Computed values

Hf2SiGe in Amm2 | DFT-PBEsol | density of states N(E) averaged over approximately EF ± 0.2 eV: 0.254 states/eV per atom | Hill shear modulus: 84.37 GPa | VRH Young's modulus: 213.2 GPa | direction-averaged Drude plasma frequency: 3.474 eV | ⟨ρλ⟩ (orientational average): 26.16 10⁻¹⁶ Ω m² | Poisson's ratio νH in the Hill approximation: 0.264
BaGeN2 in Cmce, conduction electrons | r2SCAN + SOC | absolute Seebeck coefficient S(T = 600 K) at doping level N = 1e+18 cm⁻³: -464 uV/K | absolute Seebeck coefficient S(T = 600 K) at doping level N = 1e+19 cm⁻³: -272 uV/K | absolute Seebeck coefficient S(T = 600 K) at doping level N = 1e+20 cm⁻³: -126 uV/K | absolute Seebeck coefficient S(T = 600 K) at doping level N = 1e+21 cm⁻³: -91 uV/K
La3Zn3Al2 intermetallic in Cmcm | DFT-r2SCAN | absorptive part of the interband relative permittivity at 0.5 eV: 65 | absorptive part of the interband relative permittivity at 0.75 eV: 50 | absorptive part of the interband relative permittivity at 1 eV: 40 | absorptive part of the interband relative permittivity at 1.25 eV: 32 | absorptive part of the interband relative permittivity at 1.5 eV: 28 | absorptive part of the interband relative permittivity at 2 eV: 25
ludwigite-type Ni2AlO2(BO3) | r2SCAN+U with the gap of HSE06, with independent particles | k_film(193 nm): 0.40 | film refractive index at 193 nm: 2.10
tantalum tungsten vanadium sulfide TaWV2S8 in P3m1 | r2SCAN+D3(BJ) | density of states N(E) averaged over approximately EF ± 0.4 eV: 0.268 states/eV per atom | spin polarization around the Fermi energy: -32.08 % | Hill shear modulus: 34.16 GPa | VRH Young's modulus: 84.77 GPa | elastic tensor component C11: 206.8 GPa | elastic tensor component C12: 59.41 GPa
zinc-blende ZnS in F-43m, +2% biaxial strain in the (110) plane | MS-PBEl | atomic volume: 20.8 Å³/atom [experiment: unstrained ZnS (F-43m): volume = 20.51 Å³/atom (diffraction)]
Mn2Pt5Ga intermetallic in Pbam | DFT-r2SCAN | shear elastic modulus: 74.0 GPa | Young's modulus E: 198 GPa | transverse contraction ratio: 0.34 | theoretical density: 16.1 g/cm3 | bulk modulus B: 206 GPa | A^U: 0.56
titanium oxide TiO2 in I4/mmm | DD-PBE0 | calculated min. direct gap: 6.714 eV [experiment: TiO2 (anatase, I41/amd): smallest direct gap = 3.98 eV (experiment quoted from earlier work)]
tetragonal CuInSe2(110)/cubic GeTe(110) interface | r2SCAN+rVV10 with HSE06 band edges | valence band lineup (CuInSe2 measured from GeTe): -0.830 eV | conduction band lineup (CuInSe2 measured from GeTe): -0.370 eV
lithium uranium molybdenum oxide Li2UMo2O10 in P-1, conduction electrons | HSE06 + SOC (remark: The electrons are so heavy that they may hop rather than move in bands, which the calculation assumes) | maximum power factor divided by relaxation time at 300 K: 6.0 ×10¹⁰ W/(m K² s) | maximum power factor divided by relaxation time at 600 K: 4.2 ×10¹⁰ W/(m K² s) | maximum power factor divided by relaxation time at 900 K: 3.1 ×10¹⁰ W/(m K² s)
calcium lanthanum selenide Ca2LaSe3 in Immm | DFT-HSE06 | bulk elastic modulus: 58 GPa
zirconium ruthenium boride ZrRuB4 in Cmmm | DFT-r2SCAN | formation energy from the elements: -0.66 eV atom⁻¹
Al4Se4BrClI2 in P1, on the lattice of Al4Te4BrClI2 | HSE06+D3(BJ) | wavenumber of the lowest-lying optical phonon at the Brillouin zone centre (negative if imaginary): 25.24 cm⁻¹
zirconium tin selenide ZrSn2Se6 in R-3, cell parameters taken from TiSn2Se6 | r2SCAN+D3(BJ) (remark: doubtful: it relaxed to a cell whose proportions differ from the given one's by over 8%; without LO-TO splitting) | highest phonon wavenumber at q = 0 (without LO–TO splitting): 259 cm⁻¹
AgGa9Al2 in C2/m | DFT-r2SCAN | elastic modulus c44: 23.2 GPa | elastic modulus c55: 29.0 GPa | elastic modulus c66: 26.0 GPa | elastic modulus c15: 12.8 GPa | elastic modulus c25: 7.4 GPa | elastic modulus c35: 5.2 GPa
potassium thallium bromide K2TlBr3 in Immm | DFT (LDA) (remark: doubtful: it includes the strain energy of another functional's geometry) | formation energy from the elements: -1.64 eV atom⁻¹